First-principles data

Task: estimate the r2SCAN meta-GGA result for K2Li2PdH4 (space group I4/mmm, No. 139).
Answer: net magnetic moment 0.00 μB/atom

Task: estimate the DFT-LDA result for a (110) film of Nb (about 9 Å thick).
Answer: density of states within about 0.2 eV of the Fermi level 1.330 states/eV per atom

Q: What does r²SCAN+rVV10 give for KNb(AsO4)2 (space group C2/m, No. 12)?
A: The formation energy is -1.95 eV/atom.

Task: estimate the SevenNet-0 (machine-learned potential) result for Al3PAs2 (space group I-4m2, No. 119).
Answer: lowest optical phonon at the zone centre (negative if imaginary) 103.4 cm⁻¹

Task: estimate the AM05 result for AlB2N2P (space group I-4m2, No. 119).
Answer: mean electron effective mass 0.33 m_e

Q: What does DFT (PBE) give for dhcp Al (space group P63/mmc)?
A: The density of states within about 0.2 eV of the Fermi level is 0.411 states/eV per atom.

Q: What does MACE-MPA-0 (machine-learned potential) give for zinc-blende cadmium monosulfide (biaxially strained by +0.75% in the (110) plane)?
A: The volume is 26.5 Å³/atom.
Experiment gives unstrained CdS (F-43m) a volume of 24.81 Å³/atom (diffraction).

Q: What does DFT (PBEsol) give for the (10-10) surface of Pd2As (space group P-62m) (5.8 Å film)?
A: The calculated band gap is 0.00 eV.
In experiments on bulk Pd2As (Fe2P type (C22), P-62m), the band gap is 0 eV (a metal, no gap).

Task: estimate the r²SCAN+rVV10 result for BaPdCl4 (space group Pbcn, No. 60).
Answer: density 4.02 g/cm³, energy above competing phases 16 meV/atom and cohesive energy 3.84 eV/atom

Q: What does DFT-LDA give for hafnium(IV) carbide (space group Fm-3m, No. 225) (same cell size and shape as TaC)?
A: The density of states within about 0.2 eV of the Fermi level is 0.135 states/eV per atom, the Drude plasma energy (mean over directions) is 3.605 eV and the resistivity times mean free path, ρλ (mean over directions) is 26.60 10⁻¹⁶ Ω m².

Task: estimate the DFT (PBEsol) result for zinc-blende CdTe (space group F-43m).
Answer: shear modulus (Hill average) 14.06 GPa, Young's modulus (Hill average) 37.90 GPa, elastic constant C11 52.73 GPa, elastic constant C12 35.74 GPa and elastic constant C44 19.72 GPa
As measured, it has a shear modulus of 14.2 GPa, a Young's modulus of 37 GPa (zincblende), a C11 of 53.5 GPa (300 K), a C12 of 38.3 GPa (cubic, single crystal, 77 K, ultrasonic or resonance frequency) and a C44 of 20 GPa (single crystal).

Q: What does DFT (PBE) give for TiSiC2 (space group R3m, No. 160) (biaxially strained by +1.5% in the (0001) plane)?
A: The energy relative to the unstrained cell is 6.188 meV/atom and the mean in-plane stress, positive in tension is 5.504 GPa.

Q: What does HSE06 hybrid DFT give for CsRbO (space group R-3m)?
A: The calculated least direct gap is 2.09 eV.

Q: What does r2SCAN meta-GGA give for CaF2-type nickel disilicide (remark: without LO-TO splitting)?
A: The highest zone-center phonon frequency is 334 cm-1.

Task: estimate the r2SCAN meta-GGA result for CaMgAg (space group P-62m, No. 189).
Answer: formation energy -0.26 eV/atom

Task: estimate the r²SCAN, of the electrons alone, at long wavelengths result for plumbous fluoride (space group P-62m, No. 189).
Answer: refractive index 1.900 and birefringence 0.011
As measured, PbF2 (phase not stated) has a refractive index of 1.7 (infrared).